Simulation summary

tetragonal intermetallic ScMgPt2 (P4/mmm)
functional: DFT-r2SCAN
shear modulus G: 49.8 GPa
elastic modulus (E): 134 GPa
transverse contraction ratio: 0.34
volumetric mass density: 11.5 g cm⁻³
B: 143 GPa
universal anisotropy factor A_U: 2.2

monoclinic bismuth rhenium oxide BiRe2O6 (C2/c)
functional: DFT-r2SCAN
shear modulus G: 95.0 GPa
elastic modulus (E): 239 GPa
transverse contraction ratio: 0.26
volumetric mass density: 10.3 g cm⁻³
B: 154 GPa
universal anisotropy factor A_U: 1.6

cubic titanium orthosilicate (F-43m)
functional: DFT-r2SCAN
shear modulus G: 27.7 GPa
elastic modulus (E): 77.1 GPa
transverse contraction ratio: 0.39
volumetric mass density: 1.89 g cm⁻³
B: 121 GPa
universal anisotropy factor A_U: 0.61

cubic yttrium manganese telluride Y2MnTe4 (Fd-3m)
functional: r2SCAN+rVV10
shear modulus G: 15.0 GPa
elastic modulus (E): 40.6 GPa
transverse contraction ratio: 0.35
volumetric mass density: 5.19 g cm⁻³
B: 46.5 GPa
universal anisotropy factor A_U: 0.38

orthorhombic Y3SbO7 (Cmcm)
functional: DFT-r2SCAN
shear modulus G: 96 GPa
elastic modulus (E): 242 GPa

hexagonal intermetallic Sc2Al (P6_3/mmc)
functional: DFT-r2SCAN
shear modulus G: 51.5 GPa
elastic modulus (E): 125 GPa
transverse contraction ratio: 0.22
volumetric mass density: 3.04 g cm⁻³
B: 73.4 GPa
universal anisotropy factor A_U: 0.14

cubic Hg3OCl4 (P2_13)
functional: DFT-r2SCAN
shear modulus G: 7.7 GPa
elastic modulus (E): 20.6 GPa
transverse contraction ratio: 0.34
volumetric mass density: 6.24 g cm⁻³
B: 21.8 GPa
universal anisotropy factor A_U: 0.56

NaCu3Sn2O6 (C2/m)
functional: DFT-r2SCAN
shear modulus G: 43 GPa
elastic modulus (E): 115 GPa

Sb4O5Cl2 (P21/c)
functional: r2SCAN+rVV10
shear modulus G: 18.4 GPa
elastic modulus (E): 47.6 GPa
transverse contraction ratio: 0.29
volumetric mass density: 4.98 g cm⁻³
B: 36.0 GPa
universal anisotropy factor A_U: 2.0
experiment: density 5.01 g/cm³

orthorhombic intermetallic Y4Cu3In (Pmm2)
functional: DFT-r2SCAN
shear modulus G: 19.3 GPa
elastic modulus (E): 52.9 GPa
transverse contraction ratio: 0.37
volumetric mass density: 5.92 g cm⁻³
B: 67.4 GPa
universal anisotropy factor A_U: 3.6

K2S2O7 (C2/c)
functional: DFT-r2SCAN
shear modulus G: 13 GPa
elastic modulus (E): 33 GPa

orthorhombic intermetallic NbRhIr4 (Cmmm)
functional: DFT-r2SCAN
shear modulus G: 195 GPa
elastic modulus (E): 489 GPa
transverse contraction ratio: 0.25
volumetric mass density: 18.3 g cm⁻³
B: 330 GPa
universal anisotropy factor A_U: 0.27

orthorhombic intermetallic Hf3Zr2Al (Cmmm)
functional: DFT-r2SCAN
shear modulus G: 48.0 GPa
elastic modulus (E): 125 GPa
transverse contraction ratio: 0.30
volumetric mass density: 9.65 g cm⁻³
B: 104 GPa
universal anisotropy factor A_U: 0.70

monoclinic intermetallic Rh4Ir2Pt3 (C2/m)
functional: DFT-r2SCAN
shear modulus G: 148 GPa
elastic modulus (E): 380 GPa
transverse contraction ratio: 0.29
volumetric mass density: 17.8 g cm⁻³
B: 298 GPa
universal anisotropy factor A_U: 0.18

orthorhombic PtCuLa4Ba2O10 (Cmmm)
functional: r2SCAN+U
shear modulus G: 53 GPa
elastic modulus (E): 140 GPa

orthorhombic intermetallic CaFe6Al6 (Immm)
functional: DFT-r2SCAN
shear modulus G: 80 GPa
elastic modulus (E): 195 GPa

NaCl-type tin(II) telluride
functional: r2SCAN+rVV10
shear modulus G: 32 GPa
elastic modulus (E): 78 GPa
experiment: shear modulus 19.7 GPa (ultrasonic pulse echo), Young's modulus 51.2 GPa (ultrasonic pulse echo)

cubic europium palladium sulfide EuPd3S4 (Pm-3n)
functional: DFT-r2SCAN
shear modulus G: 37.7 GPa
elastic modulus (E): 101 GPa
transverse contraction ratio: 0.34
volumetric mass density: 6.59 g cm⁻³
B: 106 GPa
universal anisotropy factor A_U: 0.10
experiment: EuPd3S4 (cubic, charge-ordered NaPt3O4-derived, Pm-3): bulk modulus 103.5 GPa (300 K, synchrotron powder XRD)

Li6O(PO4)Br (F-43m)
functional: DFT-r2SCAN
shear modulus G: 37.1 GPa
elastic modulus (E): 93.3 GPa
transverse contraction ratio: 0.26
volumetric mass density: 2.73 g cm⁻³
B: 64.5 GPa
universal anisotropy factor A_U: 0.02

cubic scandium vanadium oxide Sc2V2O7 (Fd-3m)
functional: DFT-r2SCAN
shear modulus G: 99 GPa
elastic modulus (E): 259 GPa

orthorhombic sodium tungsten oxide NaW3O8 (Pmma)
functional: DFT-r2SCAN
shear modulus G: 109 GPa
elastic modulus (E): 284 GPa

Sc4In2O (I4/mmm)
functional: DFT-r2SCAN
shear modulus G: 43.5 GPa
elastic modulus (E): 111 GPa
transverse contraction ratio: 0.28
volumetric mass density: 4.93 g cm⁻³
B: 83.1 GPa
universal anisotropy factor A_U: 1.2

rhombohedral magnesium tungsten molybdenum nitride MgW2MoN6 (R3m)
functional: DFT-PBEsol
shear modulus G: 220 GPa
elastic modulus (E): 536 GPa

tetragonal aluminum monoxycarbide (P-4m2)
functional: DFT-r2SCAN
shear modulus G: 104 GPa
elastic modulus (E): 257 GPa
transverse contraction ratio: 0.24
volumetric mass density: 3.07 g cm⁻³
B: 159 GPa
universal anisotropy factor A_U: 1.3
experiment: Al2CO (wurtzite, P63mc): density 3.09 g/cm³ (X-ray density)